Simulation summary

Experiment gives CuGaTe2 (I-42d) a density of 5.99 g/cm³ (chalcopyrite) and a = 5.99, c = 11.91 Å (experimental value quoted from Hahn et al.). Within DFT (PBEsol), chalcopyrite copper gallium telluride (I-42d) is found to have a calculated density of 6.017 g/cm^3, a mean distance to the closest neighbouring atom of 2.567 angstrom, a length of lattice vector a of 5.988 angstrom, a c lattice constant of 11.96 angstrom and a mean distance d_avg of the 4 nearest atoms from the Te site of 2.593 angstrom.

SbN3 (R3) was studied in r2SCAN meta-GGA, where its calculated density equals 5.312 g/cm^3, its mean distance to the closest neighbouring atom equals 1.619 angstrom, its length of lattice vector a equals 7.359 angstrom, its c lattice constant equals 3.275 angstrom and its mean distance d_avg of the 2 nearest atoms from the N site equals 1.424 angstrom.

Ba4PdAu (C2/c) was studied in r2SCAN+rVV10, where its calculated density equals 5.13 g/cm^3.

amorphous Zr0.89Sr0.11O1.89 was studied in r2SCAN+rVV10 (remark: a learned potential made the glass), where its mass density (ρ) equals 5.305 g/cm^3, its Young's modulus (Y) equals 126 GPa, its average cation coordination equals 6.49, its average bond length equals 2.184 angstrom and its formation energy per atom (E_form) equals -3.64 eV/atom.

Al3Si (Pm-3m) was studied in r2SCAN meta-GGA, where its calculated density equals 2.945 g/cm^3, its mean distance to the closest neighbouring atom equals 2.791 angstrom, its length of lattice vector a equals 3.947 angstrom and its mean distance d_avg of the 12 nearest atoms from the Si site equals 2.791 angstrom.

Within r2SCAN+rVV10, amorphous Ge0.11Si0.05Te0.63Se0.21 (remark: a learned potential made the glass) is found to have a mass density (ρ) of 5.075 g/cm^3, a Young's modulus (Y) of 17.1 GPa, a mean coordination number of 2.43, an average bond length of 2.621 angstrom and a formation energy per atom (E_form) of -0.00728 eV/atom.

amorphous Hf0.64Ta0.36O2.18 was studied in r2SCAN+rVV10 (remark: a learned potential made the glass), where its mass density (ρ) equals 9.081 g/cm^3, its Young's modulus (Y) equals 135 GPa, its average cation coordination equals 6.31, its average bond length equals 2.068 angstrom and its formation energy per atom (E_form) equals -3.46 eV/atom.

Within r2SCAN+rVV10, Ga2TiS5 (Pnma) is found to have a calculated density of 3.44 g/cm^3, an energy above the convex hull of competing phases of 46 meV per atom and an atomization energy per atom of 4.33 eV/atom.

Within r2SCAN+rVV10, amorphous Hf74Sc26 oxide (remark: a learned potential made the glass) is found to have a mass density (ρ) of 8.17 g/cm^3.

neodymium diselenide (NdSe2) (P21/c) was studied in r2SCAN meta-GGA, where its calculated density equals 6.66 g/cm^3 and its energy above the convex hull of competing phases equals 1 meV per atom.

Within r2SCAN meta-GGA, Ca4ScN3 (R-3m) is found to have a calculated density of 2.57 g/cm^3, an energy above the convex hull of competing phases of 72 meV per atom, an atomization energy per atom of 4.49 eV/atom and a DOS(EF) of 0.18 per eV per atom.

Within r2SCAN meta-GGA, Ac2Ti2O7 (Pnma) is found to have a calculated density of 7.52 g/cm^3, an energy above the convex hull of competing phases of -20 meV per atom and an atomization energy per atom of 6.94 eV/atom.

BiAl2Te4 (P4/nnc) was studied in r2SCAN+rVV10, where its calculated density equals 5.50 g/cm^3, its energy above the convex hull of competing phases equals -26 meV per atom and its atomization energy per atom equals 3.33 eV/atom.

Within DFT (PBEsol), Mg5Fe3H20 (I-4) is found to have a calculated density of 2.65 g/cm^3 and an energy above the convex hull of competing phases of 19 meV per atom.

K2HfO3 (P63/mcm) was studied in r2SCAN meta-GGA, where its calculated density equals 5.58 g/cm^3, its energy above the convex hull of competing phases equals -25 meV per atom and its atomization energy per atom equals 5.49 eV/atom.

SrNiCo2O6 (Cmcm) was studied in r2SCAN+U, where its calculated density equals 5.06 g/cm^3 and its energy above the convex hull of competing phases equals -26 meV per atom.